r²SCAN+rVV10 predicts that CuIn3As2Te2 [P-4m2] has a K0 of 56 GPa.

r2SCAN predicts that Er2Ni3Si5 [Ibam] has a D(EF) of 0.24 per eV per atom.

r2SCAN predicts that Nd5Tc2O12 [C2/m] has a ΔEf of -3.04 eV per atom.

HISS gives Co2NiCu [P4mm] a net magnetization of 1.08 Bohr magnetons per atom.

HSEsol+SOC gives YAgSn [P-6m2] a DOS near EF (about ±0.4 eV) of 0.229 states/eV per atom.

r2SCAN gives MnNi2Pt6 [C2/m] an unscreened plasma frequency of 2.44 eV, an rms Fermi velocity ⟨v_F²⟩^(1/2) of 2.26 ×10⁵ m/s, a ρλ of 21.1 ×10⁻¹⁶ Ω m², a min. plasma freq. of 2.13 eV, an ωp,max of 2.67 eV and a product of bulk resistivity and mean free path (ρ0λ) along the optimal axis of 18.3 ×10⁻¹⁶ Ω m².

r²SCAN + spin-orbit coupling predicts that Rb2Li14Pb3O14 [Immm] has a spin splitting of the valence band of 0.00 meV, a VB spin-splitting coefficient α of 0.00 eV Å, a spin-splitting energy ΔE (CB) of 0.00 meV and a linear spin-splitting coefficient of the conduction band of 0.00 eV Å.

r2SCAN predicts that Ga2S2Te [I41md] has an atomic volume of 26.0 A^3/atom.

r²SCAN+rVV10 gives Zr2SeS3 [Pmn21] a distance between the nearest zirconium and sulfur atoms of 2.55 angstrom and a distance between the nearest zirconium and selenium atoms of 2.69 angstrom.

r2SCAN predicts that SrUO4 [R-3m] has a calculated electronic band gap of 2.30 eV.

r2SCAN gives Y3C2 [R-3c] a lightness in the CIE L*a*b* color space of 68, a redness (a*) of -1, a CIELAB b* (+ yellow, − blue) of 6 and a C*ab of 6.

r²SCAN+rVV10 predicts that V2Te3 [R-3c] has a maximum local magnetic moment of 2.14 μ_B, a magnetization of 0.38 T, an unsigned degree of spin polarisation at EF of 94 % and a lowest energy among non-FM spin configurations, referenced to FM of 36 meV per magnetic atom.

PBEsol gives Y5Sn3 [P63/mcm] a ΔEf of -0.82 eV per atom. In the lab, it shows a formation enthalpy of -582.4 kJ/mol (calorimetry).

HSE06 gives fluorine incorporated on the oxygen sublattice in AlVO4 [P-1] (Wyck. 2i, x/a = 0.25, y/b = 0.8, z/c = 0.53) (remark: further charges may be stable) an E(0/+1) - E_VBM of 2.39 eV and an E_CBM - E(0/+1) of 2.33 eV.

r2SCAN predicts that the 119Sn Mössbauer spectrum of La2Pd3Al4Sn [P-4m2] has a tin isomer shift referenced to SnO2 or CaSnO3 of 1.73 mm/s, a Sn quadrupole splitting of 1.10 mm/s, a Vzz(Sn) of -13.3 ×10²¹ V/m² and a η of the EFG at Sn of 0.00.

PBEsol predicts that NaLiGa2Se4 [I-4] has a mh* (harmonic average over directions) of 0.496 m0, a Voigt–Reuss–Hill shear modulus of 11.47 GPa, a Hill Young's modulus EH of 30.93 GPa, a C11 of 57.46 GPa and a C12 of 24.99 GPa.

r²SCAN + spin-orbit coupling gives electrons in BiSb3Te3S3 [Cm] (remark: The undoped crystal's own electrons and holes change the coefficient by 10 μV/K or more up to 10¹⁹ per cm³ at 600 K and up to 10¹⁹ at 900 K, and the second set's often at heavier doping and lower temperature too. Those values hang on the gap, and on giving electrons and holes the same relaxation time. r2SCAN usually makes a gap too narrow. HSE06 gives these bands a gap of 0.27 eV) a thermoelectric power (TEP) at 900 K with doping of 1e+18 per cubic centimetre of -36 uV/K, a thermoelectric power (TEP) at 900 K with doping of 1e+19 per cubic centimetre of -145 uV/K and a thermoelectric power (TEP) at 900 K with doping of 1e+20 per cubic centimetre of -149 uV/K.

r2SCAN gives InSnP [F-43m] (remark: doubtful) a lowest Γ-point phonon frequency excluding acoustic modes (imaginary reported as negative) of -87.84 1/cm.

r2SCAN predicts that LaPdGeSi [Cmcm] has a D(EF) of 0.37 per eV per atom.

r2SCAN gives Sr2PtZnN [P21/m] a shear elastic modulus of 22.6 GPa, an E-modulus of 59.9 GPa, a Poisson's ratio ν of 0.33, a calculated density of 6.73 g/cm3, an inverse volume compressibility of 55.7 GPa and a universal anisotropy index A^U of 0.38.

r2SCAN predicts that stannite-type Cu2ZnGeS4 has a highest polar longitudinal optical phonon frequency of 386 1/cm.

r²SCAN+rVV10 predicts that the (1-10) facet of NaP15 [P-1] (terminated by a half layer of Na, with P beneath) has a perpendicular relaxation of the outermost sodium atoms away from the slab's central plane of -0.68 angstrom.

r²SCAN+rVV10 predicts that Cs2LiLaI6 [P-3m1] has a Li quadrupolar coupling magnitude of 0.030 MHz, a max. NQR freq. (Li) of 0.015 MHz, a Vzz(La) of -3.29 ×10²¹ V/m², a η of the EFG at La of 0.00, a La quadrupolar coupling magnitude of 16.4 MHz and a max. NQR freq. (La) of 3.51 MHz.

r²SCAN+U gives CdV2(P2O7)2 [P-1] a Vzz(Cd) of 12.3 ×10²¹ V/m² and a η of the EFG at Cd of 0.10.